Simulation summary

Within r2SCAN+rVV10, C4H7LiO6 (P21/c) is found to have a volume of 8.6 Å³/atom. Experimentally, it has a volume of 9.05 Å³/atom (100 K, diffraction). A neutral missing K atom (v_K) (site 2 of 2) in InK3Cl6 (R-3) (calculated in a cell of 30 atoms) was studied in DFT (r2SCAN), where its net spin moment of the cell equals 1 μB and its largest spin moment on one atom equals 0.141 μB. the C15 NdMg2(110)/cubic ZnGa2O4(110) interface was studied in r2SCAN+rVV10, where its shortest distance across equals 1.99 Å and its interface dipole equals -0.93 eV. Li2IrSi3 (P63/mmc) was studied in DFT (r2SCAN), where its unscreened plasma energy of free electrons equals 4.24 eV, its least unscreened plasma energy over polarisations equals 3.93 eV, its lowest plasmon equals 1.41 eV, its width of clear window above plasmon equals 0.00 eV, its sunlight absorbed by an opaque piece equals 53 % and its daylight through a 10 nm film equals 25 %. Fe11Co7Al2 (P-4m2) was studied in DFT (r2SCAN), where its magnetic moment equals 1.99 μB/atom. The Mössbauer signal from 119Sn nuclei in SnAu2Mg3 (P4/mmm) was studied in DFT (r2SCAN), where its isomer shift against CaSnO3 or SnO2 (Sn) equals 2.48 mm/s, its quadrupole splitting (Sn) equals 0.56 mm/s, its field gradient Vzz (Sn) equals -6.72 ×10²¹ V/m² and its field gradient's asymmetry (Sn) equals 0.00. InCsS2 (I-4m2) was studied in DFT (r2SCAN), where its volume equals 29.6 Å³/atom. A Co dopant on a Si site (Co_Si) in HfSiO4 glass (mean value for the sites sampled) was studied in hybrid DFT (HSE06) (remark: this method missed its lab check; a learned potential made the glass), where its vertical level above valence band (charge +1 to 0) equals 2.03 eV, its vertical level below conduction band (charge +1 to 0) equals 3.93 eV, its vertical level above valence band (charge 0 to -1) equals 3.05 eV, its vertical level below conduction band (charge 0 to -1) equals 2.89 eV, its vertical level above valence band (charge -1 to 0) equals 0.80 eV and its vertical level below conduction band (charge -1 to 0) equals 5.17 eV. Within r2SCAN with HSE06 band edges, a Sr-on-Bi antisite defect (Sr_Bi) in BiSrO2Br (Cmcm) (remark: further charges may be stable) is found to have a zero phonon line (electron capture at charge 0) of 3.18 eV, a relaxation energy (electron capture at charge 0) of 1.31 eV, a mean phonon energy (electron capture at charge 0) of 42 meV, a lower bound on the Huang Rhys factor (electron capture at charge 0) of 30.9, a classical barrier to nonradiative capture (electron capture at charge 0) of 0.66 eV and an emission peak if radiative (electron capture at charge 0) of 1.87 eV. Within PET-OMat-S (machine-learned potential), Cu2STe (P-4m2) is found to have a formation energy of -0.13 eV/atom. Within PET-OMAD-S (machine-learned potential), ordered Sc0.4In0.6N (R3m) is found to have a volume of 15.0 Å³/atom. Within HSE06 + SOC, the InAlP (In fraction 0.4375)/GaAsP (P fraction 0.375) heterojunction grown on GaAs(001) is found to have a hole barrier from the first layer into the second of -0.692 eV, a calculated first layer's gap of 2.177 eV and a calculated second layer's gap of 1.605 eV. Within DFT (r2SCAN), Au3Cu3Pd2 (Immm) is found to have a nearest neighbours (Pd–Cu) of 2.66 Å and a nearest neighbours (Cu–Au) of 2.70 Å. ScSeS (P-1) was studied in AMSET without the carriers' screening of phonons (r2SCAN's bands fitted to HSE06's, with spin-orbit coupling), where its share of polar phonons in the pure crystal's scattering of electrons at 600 K equals 73 %, its ratio of the best axis's peak power factor with electrons at 600 K by AMSET to the worst axis's at that doping equals 40.2, its peak power factor with electrons at 600 K by AMSET along the best axis equals 56.5 μW/(cm K²), its conductivity with 10¹⁹ electrons per cm³ at 600 K by AMSET equals 13 S/cm and its mobility with 10¹⁹ electrons per cm³ at 600 K by AMSET equals 8 cm²/(V s). The (10-14) surface of SrHfSb2 (R-3m) (ending in Sb over SrHf) was studied in r2SCAN+rVV10, where its outer atoms move out from slab middle (Sb) equals 0.11 Å. ScNbRh2Bi2 (Pmn21) was studied in DFT (r2SCAN), where its distance to the next valence band equals 0.18 eV. Pd2HfCa (P4/mmm) was studied in DFT (r2SCAN), where its quadrupole coupling size (Hf) equals 891 MHz, its highest NQR line (Hf) equals 191 MHz, its field gradient Vzz (Pd) equals -4.72 ×10²¹ V/m², its field gradient's asymmetry (Pd) equals 0.00, its quadrupole coupling size (Pd) equals 75.4 MHz and its highest NQR line (Pd) equals 22.6 MHz. Within DFT (LDA), CoCl3 (cobalt(III) chloride) (R-3) is found to have an energy relative to the C2/m structure of 0.39 meV/atom. Within DFT (r2SCAN), Ga2Pt9Cr (P4/mmm) is found to have an electrons per atom (filled shells, Ga 4p) of 2.1 and a band centre from the Fermi level (filled shells, Ga 4p) of -5.05 eV. A Pb dopant on an In site (Pb_In) in bixbyite indium oxide (on the 24d position, fractional coordinates 0.28, 0, 0.25) was studied in hybrid DFT (HSE06) (remark: further charges may be stable), where its transition level above valence band (+1/0) equals 2.57 eV and its transition level below conduction band (+1/0) equals 0.03 eV. Within r2SCAN + SOC, electrons in the conduction band of SnHgCu2Te2S2 (C2) (remark: The undoped crystal's own electrons and holes change the coefficient by 10 μV/K or more up to 10¹⁸ per cm³ at 300 K, up to 10¹⁹ at 600 K and up to 10²⁰ at 900 K, and the second set's often at heavier doping and lower temperature too. Those values hang on the gap, and on giving electrons and holes the same relaxation time. r2SCAN usually makes a gap too narrow. HSE06 gives these bands a gap of 0.51 eV) is found to have a highest power factor over relaxation time (300 K) of 3.6 ×10¹⁰ W/(m K² s), a highest power factor over relaxation time (600 K) of 12 ×10¹⁰ W/(m K² s) and a highest power factor over relaxation time (900 K) of 22 ×10¹⁰ W/(m K² s). Mg4CsSbP2 (P4/mmm) was studied in DFT-PBEsol (remark: doubtful: two programs disagree under PBEsol), where its hole mass (harmonic mean over directions) equals 3.110 m_e. Within hybrid DFT (HSE06), GaBiO3 (I4/m) is found to have a calculated least direct gap of 3.36 eV. A Sb-on-Al antisite defect (Sb_Al) in Al2Cs3Sb3 (P21/m) (growth conditions giving the lowest defect formation energy) was studied in r2SCAN+rVV10 with HSE06 band edges, where its formation energy with Fermi level at valence band top (charge +1) equals 0.74 eV, its formation energy with Fermi level at valence band top (charge 0) equals 0.90 eV, its formation energy with Fermi level at valence band top (charge -1) equals 2.04 eV and its formation energy with Fermi level at valence band top (charge -2) equals 3.30 eV. ScPd6Cu (P4/mmm) was studied in DFT (r2SCAN), where its wavelength (dip in reflectance) equals 620 nm and its reflectance (dip in reflectance) equals 50 %. Cd3CaCs4Br12 (Im-3m) was studied in r2SCAN+rVV10, where its electron density of states mass equals 0.28 m_e, its effective density of conduction states at 300 K equals 3.8e+18 per cm³, its distance to the next conduction band equals 2.80 eV, its hole mass equals 1.6 m_e, its hole density of states mass equals 1.8 m_e and its effective density of valence states at 300 K equals 6e+19 per cm³. Within r2SCAN+rVV10, the CuAu(101)–TaN-ended ε-Fe2N-structured Ta2N(−12−11) interface is found to have a work of separation of 3.10 J/m², a work of adhesion (at most twice the metal's surface energy) of 2.81 J/m², a contact angle of 0 degrees and a spacing of 2.21 Å. SnCaS2F (P4/nmm) (for T = 600 K) was studied in r2SCAN+rVV10, where its median free path (heat carriers) equals 4.8 nm, its median speed (heat carriers) equals 2.6 km/s and its median lifetime (heat carriers) equals 1.6 ps. Bi2Ag2SeS3 (Imm2) was studied in DFT (r2SCAN), where its mean Bader basin volume (Ag) equals 20.1 Å³, its mean Bader basin volume (Bi) equals 21.8 Å³, its mean Bader basin volume (Se) equals 27.0 Å³ and its mean Bader basin volume (S) equals 25.1 Å³. Within BLYP, BaLuO6I (P312) is found to have a bulk modulus of 69 GPa. IrMg3O5 (Pmn21) was studied in DFT (r2SCAN), where its formation energy equals -2.25 eV/atom. Within r2SCAN+rVV10, KTl2Cl3 (Immm) is found to have a band centre from the valence band top (filled shells, Cl 3p) of -1.99 eV.